Calculated properties

## plutonium ruthenium boride PuRuB4 in Cmmm, uniaxially strained by +2% along [010]
PET-OMat-S (machine-learned potential) results
remark: not the ground state
energy relative to the unstrained cell: 5.019 meV/atom
uniaxial stress, positive in tension: 7.830 GPa

## K4W2O6S2·3H2O in C2/c
HSE06 results
calculated band gap: 5.07 eV

## β-Ga2O3/β-AlInxGa1−xO3 (x = 0.25) interface (substrate: β-AlIn0.25Ga0.75O3(−201))
a dielectric-dependent hybrid + spin-orbit coupling results
remark: this method failed a lab check: barrier for holes
hole barrier from the first layer into the second: 0.025 eV

## iron nitride Fe3N in P-6m2
PBEsol+SOC results
net moment: 0.67 μB per atom
experiment: Fe3N (P6322): saturation moment per atom = 1.5 μB (spontaneous magnetisation)

## Fe3O4F in Cmcm
r²SCAN results
largest atomic moment: 3.71 μB
magnetisation: 0.00 T
lead of parallel spins over the best other order: -291 meV per magnetic atom

## intermetallic Fe3Cu5 in P2/m, under an applied pressure of 4 GPa
HSE06 results
remark: doubtful: the run may have ended in a false, metastable or unconverged electronic or spin state
density of states within about 0.4 eV of the Fermi level: 0.316 states/eV per atom
largest spin moment on one atom: 3.331 μB

## Ir2MnAl in P4/mmm
r²SCAN results
states at the Fermi level: 0.33 per eV per atom

## intermetallic CrNi6Ag in P4/mmm
r²SCAN results
states at the Fermi level: 1.05 per eV per atom

## intermetallic FeNiIr6 in P4/mmm
r²SCAN + spin-orbit coupling results
orbital moments (spins along a, Fe): 0.073 μB

## Al2SbAs in P-4m2
r²SCAN and r²SCAN+rVV10 results
remark: signs depend on the cell's orientation
ions' part of the Pockels coefficient (r13): 0.66 pm/V
ions' part of the Pockels coefficient (r51): 0.74 pm/V

## Sc3AsTe3 in P21/m, hole carriers
r²SCAN + spin-orbit coupling results
remark: The undoped crystal's own electrons and holes change the coefficient by 10 μV/K or more up to 10²⁰ per cm³ at 300 K, up to 10²¹ at 600 K and up to 10²¹ at 900 K, and the second set's often at heavier doping and lower temperature too. Those values, of which some even have their sign reversed, hang on the overlap, and on giving electrons and holes the same relaxation time. r2SCAN can close a real gap
Seebeck coefficient at 300 K (doping 1e+18 per cm³): -7 μV/K
Seebeck coefficient at 300 K (doping 1e+19 per cm³): -7 μV/K
Seebeck coefficient at 300 K (doping 1e+20 per cm³): -2 μV/K
Seebeck coefficient at 300 K (doping 1e+21 per cm³): 11 μV/K

## aluminum hafnium nitride Al39HfN40 in Cm
HSE06 results
calculated band gap with spin-orbit coupling: 1.21 eV

## (01-12) intermetallic NiCu surface in R-3m, terminated by 0.5 Cu (out of NiCu) over NiCu0.5 (out of NiCu) and NiCu
r²SCAN results
work function: 4.58 eV

## intermetallic Ti6AlSn in P-6m2
r²SCAN results
states at the Fermi level per eV per atom of its element (Ti 3d): 0.75
states at the Fermi level per eV per atom of its element (Al 3p): 0.30
states at the Fermi level per eV per atom of its element (Sn 5s): 0.006
states at the Fermi level per eV per atom of its element (Sn 5p): 0.21

## intermetallic CaSc5Zn6 in Immm
r²SCAN results
states at the Fermi level per eV per atom of its element (Ca 3d): 0.41
states at the Fermi level per eV per atom of its element (Sc 3d): 1.04
states at the Fermi level per eV per atom of its element (Zn 3d): 0.015

## Sc2CSb in P63/mmc
GGA-PBEsol results
volume: 17.5 Å³ per atom

## yttrium aluminum selenide YAlSe3 in Ama2
r²SCAN+rVV10 and r²SCAN results
mean longitudinal polar phonon: 33 meV

## cubic GaP, Mg_Ga
HSE06 results
transition level above valence band (0/-1): 0.06 eV
transition level below conduction band (0/-1): 2.21 eV
experiment: GaP (F-43m): defect level above the valence band = 59.9 meV (for Mg, acceptor), defect level above the valence band = 0.06 eV (for Mg, acceptor)

## intermetallic HfTiNb in C2/m
r²SCAN results
width of hyperbolic range: 0.00 eV
mean interband ε2 from 800 to 2500 nm: 55

## intermetallic CaMgFe4 in F-43m
r²SCAN results
largest atomic moment: 2.77 μB
magnetisation: 1.21 T
size of the spin polarisation at Fermi level: 67 %
lead of parallel spins over the best other order: 23 meV per magnetic atom

## Mg-terminated MgB2(0001) with an Au(111) overlayer
r²SCAN+rVV10 results
spacing: 2.16 Å

## C9H7N7 in Pc
r²SCAN+rVV10 results
volume: 9.3 Å³ per atom
experiment: volume = 9.86 Å³/atom (153 K, diffraction)

## DyBiSbAsSe6 in P21/m, gap: HSE06, wavelength: 365, period: 100, width: 30, height: 120
r²SCAN with the gap of HSE06, with independent particles results
film's refractive index n at 365 nm: 3.98
film's extinction coefficient k at 365 nm: 2.45

## half-Heusler YNiBi
r²SCAN shifted to the HSE06 gap results
direct absorption at 589 nm: 50 per μm
efficiency of an ideal solar cell 0.5 μm thick by direct absorption: 2.7 %

## terbium rhodium silicide Tb2Rh3Si5 in C2/c
r²SCAN results
elastic constant (C46): -7.7 GPa

## gallium tantalum selenide GaTaSe2 in P-6m2
r²SCAN results
reflectance (450 nm): 35 %
reflectance (550 nm): 37 %
reflectance (633 nm): 37 %
reflectance (650 nm): 34 %

## PbClF in Pnma
r²SCAN shifted to the HSE06 gap results
refractive index at long wavelengths: 2.04
electronic permittivity: 4.16
refractive index at 589 nm: 2.10
birefringence at long wavelengths: 0.029
birefringence at 589 nm: 0.029
Abbe number: 26
experiment: PbClF (matlockite, P4/nmm): refractive index = 2.1 (at 589 nm)

## BiSiTe3 in R-3, Va_Si
r²SCAN+rVV10 with HSE06 band edges results
remark: further charges may be stable
zero phonon line (hole capture at charge -3): 1.05 eV
relaxation energy (hole capture at charge -3): 0.18 eV
mean phonon energy (hole capture at charge -3): 13 meV
lower bound on the Huang Rhys factor (hole capture at charge -3): 13.8
classical barrier to nonradiative capture (hole capture at charge -3): 1.07 eV
emission peak if radiative (hole capture at charge -3): 0.87 eV

## BeHg3Se2Te2 in Cmm2
r²SCAN results
volume: 28.9 Å³ per atom

## hexagonal Nb5Si3
PBEsol+DMFT at 600 K with a fixed double counting results
magnetic ions' share of the states at the poorer edge of the gap by DMFT, taken as 0 if there is no gap or a wide band sets it: 0.00 %

## intermetallic Pd2PtSn in P4/mmm, -4.5% biaxial (001) strain at constant perpendicular cell length
HSE06 results
lowest optical phonon at the zone centre (negative if imaginary): 109.6 cm⁻¹

## LaIrSn3 in I4mm, (100) surface, 7.1 Å film
HSE12s results
density of states within about 0.2 eV of the Fermi level: 0.417 states/eV per atom